Simulation summary

compound & symmetry & functional & remark & result & lab value \\
\hline
dysprosium cobalt nickel boride (DyCo2NiB2) & Cmmm & r2SCAN & 4f moments left out & maximum on-site magnetic moment 0.69 μ_B; magnetization 0.00 T; absolute spin polarisation at the Fermi level 0.0 %; FM stabilisation energy against the most favourable competing order -16 meV per magnetic atom & - \\
FePO4 & P63 & r2SCAN+U & - & maximum on-site magnetic moment 3.85 μ_B; magnetization 0.00 T; FM stabilisation energy against the most favourable competing order -18 meV per magnetic atom & FePO4 (Pnma): ordered moment = 4.15 μB (for Fe, at 2 K, by neutron diffraction, on a powder) \\
BaRu$_2$O$_5$F$_2$ & C2, No. 5 & r2SCAN & - & maximum on-site magnetic moment 0.44 μ_B; magnetization 0.00 T; FM stabilisation energy against the most favourable competing order -6.2 meV per magnetic atom & - \\
CrBrCl$_2$ & C2/m, No. 12 & r2SCAN+rVV10 & the magnetic order is undecided & maximum on-site magnetic moment 2.72 μ_B; magnetization 0.37 T; FM stabilisation energy against the most favourable competing order 0.0 meV per magnetic atom & - \\
ZnNi2O4 & I41/amd & r2SCAN+U & the magnetic order is undecided & maximum on-site magnetic moment 0.99 μ_B; magnetization 0.34 T; FM stabilisation energy against the most favourable competing order 2 meV per magnetic atom & - \\
Y3Mn5Ni10 & P6mm & r2SCAN+rVV10 & - & maximum on-site magnetic moment 3.35 μ_B; magnetization 0.29 T; absolute spin polarisation at the Fermi level 33 %; FM stabilisation energy against the most favourable competing order -97 meV per magnetic atom & - \\
GdOCl & R$\bar{3}$m, No. 166 & r2SCAN+rVV10 & - & maximum on-site magnetic moment 6.86 μ_B; magnetization 0.00 T; FM stabilisation energy against the most favourable competing order -4 meV per magnetic atom & - \\
Gd$_2$LuAlS$_6$ & P2$_1$/c, No. 14 & r2SCAN & - & maximum on-site magnetic moment 6.97 μ_B; magnetization 0.00 T; FM stabilisation energy against the most favourable competing order -1 meV per magnetic atom & - \\
La$_3$CrAs$_5$ & P6$_3$/mcm, No. 193 & r2SCAN & - & maximum on-site magnetic moment 2.75 μ_B; magnetization 0.00 T; absolute spin polarisation at the Fermi level 0.0 % & - \\
GdYCu$_4$ & Imm2, No. 44 & r2SCAN & - & maximum on-site magnetic moment 7.12 μ_B; magnetization 0.81 T; absolute spin polarisation at the Fermi level 4 % & - \\
SrEuS$_2$ & R$\bar{3}$m, No. 166 & r2SCAN+rVV10 & the magnetic order is undecided & maximum on-site magnetic moment 6.79 μ_B; magnetization 0.78 T; absolute spin polarisation at the Fermi level 93 %; FM stabilisation energy against the most favourable competing order 3 meV per magnetic atom & - \\
Mn$_5$H$_2$F$_8$ & Pmn2$_1$, No. 31 & r2SCAN+U & - & maximum on-site magnetic moment 4.23 μ_B; magnetization 0.31 T; FM stabilisation energy against the most favourable competing order -30 meV per magnetic atom & - \\
AgMnInTe$_3$ & Cm, No. 8 & r2SCAN & - & maximum on-site magnetic moment 4.34 μ_B; magnetization 0.00 T; FM stabilisation energy against the most favourable competing order -31 meV per magnetic atom & - \\
CuFeOF$_3$ & P$\bar{1}$, No. 2 & r2SCAN+rVV10 & - & maximum on-site magnetic moment 3.81 μ_B; magnetization 0.00 T; FM stabilisation energy against the most favourable competing order -5 meV per magnetic atom & - \\
MnNiZn & I4mm, No. 107 & r2SCAN & - & maximum on-site magnetic moment 3.73 μ_B; magnetization 1.32 T; absolute spin polarisation at the Fermi level 30 %; FM stabilisation energy against the most favourable competing order 41 meV per magnetic atom & - \\
CrH$_3$TeO$_6$ & R3, No. 146 & r2SCAN & - & maximum on-site magnetic moment 2.39 μ_B; magnetization 0.36 T; FM stabilisation energy against the most favourable competing order 0.0 meV per magnetic atom & - \\
CaMn$_2$Al$_2$ & I4/mmm, No. 139 & r2SCAN & - & maximum on-site magnetic moment 3.66 μ_B; magnetization 0.00 T; absolute spin polarisation at the Fermi level 0.0 %; FM stabilisation energy against the most favourable competing order -223.2 meV per magnetic atom & - \\
VCuBe$_4$ & P$\bar{3}$m1, No. 164 & r2SCAN & - & maximum on-site magnetic moment 0.52 μ_B; magnetization 0.14 T; absolute spin polarisation at the Fermi level 62 %; FM stabilisation energy against the most favourable competing order 1 meV per magnetic atom & - \\
CsFeSeF & Ima2, No. 46 & r2SCAN & - & maximum on-site magnetic moment 3.17 μ_B; magnetization 0.00 T; FM stabilisation energy against the most favourable competing order -99 meV per magnetic atom & - \\
ScFeRhGe & F$\bar{4}$3m, No. 216 & r2SCAN & - & maximum on-site magnetic moment 2.39 μ_B; magnetization 0.00 T; absolute spin polarisation at the Fermi level 0.0 %; FM stabilisation energy against the most favourable competing order -57 meV per magnetic atom & - \\
V$_3$Al & Pm$\bar{3}$m, No. 221 & r2SCAN & - & maximum on-site magnetic moment 0.37 μ_B; magnetization 0.27 T; absolute spin polarisation at the Fermi level 34 %; FM stabilisation energy against the most favourable competing order 9 meV per magnetic atom & - \\
Sr$_2$AlRuO$_6$ & I4/mmm, No. 139 & r2SCAN & - & maximum on-site magnetic moment 1.42 μ_B; magnetization 0.00 T; FM stabilisation energy against the most favourable competing order -113 meV per magnetic atom & - \\
CaCu3Ti4O12 & Im-3 & r2SCAN+U & - & maximum on-site magnetic moment 0.65 μ_B; magnetization 0.00 T; FM stabilisation energy against the most favourable competing order -5 meV per magnetic atom & ordered moment = 1 μB (perovskite-like, powder, for Cu, neutron diffraction) \\
Yb$_4$MgRh$_6$Sb$_6$ & Im$\bar{3}$m, No. 229 & r2SCAN & the magnetic order is undecided & maximum on-site magnetic moment 0.25 μ_B; magnetization 0.03 T; absolute spin polarisation at the Fermi level 82 %; FM stabilisation energy against the most favourable competing order 2 meV per magnetic atom & - \\
NaNiF$_4$ & Immm, No. 71 & r2SCAN+U & - & maximum on-site magnetic moment 0.88 μ_B; magnetization 0.00 T; FM stabilisation energy against the most favourable competing order -87 meV per magnetic atom & - \\
Rb$_2$TcOF$_4$ & Immm, No. 71 & r2SCAN & - & maximum on-site magnetic moment 1.18 μ_B; magnetization 0.00 T & - \\
Mn$_3$Hf$_2$N$_4$ & Cm, No. 8 & r2SCAN & - & maximum on-site magnetic moment 3.70 μ_B; magnetization 0.00 T; absolute spin polarisation at the Fermi level 0.0 %; FM stabilisation energy against the most favourable competing order -236 meV per magnetic atom & - \\
spinel ZnMn$_2$O$_4$ & - & r2SCAN+U & - & maximum on-site magnetic moment 3.33 μ_B; magnetization 0.00 T; FM stabilisation energy against the most favourable competing order -44.1 meV per magnetic atom & - \\
MnHfTe$_3$ & R$\bar{3}$, No. 148 & r2SCAN+rVV10 & - & maximum on-site magnetic moment 4.36 μ_B; magnetization 0.00 T; FM stabilisation energy against the most favourable competing order -32 meV per magnetic atom & - \\
KGdCu$_2$As$_2$ & P$\bar{3}$m1, No. 164 & r2SCAN & - & maximum on-site magnetic moment 7.05 μ_B; magnetization 0.62 T; absolute spin polarisation at the Fermi level 63 %; FM stabilisation energy against the most favourable competing order 0.0 meV per magnetic atom & - \\
Cs$_2$NaFe$_3$O$_6$ & C2, No. 5 & r2SCAN & - & maximum on-site magnetic moment 3.59 μ_B & - \\
Sr$_2$FeO$_3$Cl & P4/nmm, No. 129 & PBE & - & maximum on-site magnetic moment 3.35 μ_B; magnetization 0.00 T; FM stabilisation energy against the most favourable competing order -245 meV per magnetic atom & ordered moment = 3.929 μB (for Fe, 4 K, neutron powder diffraction) \\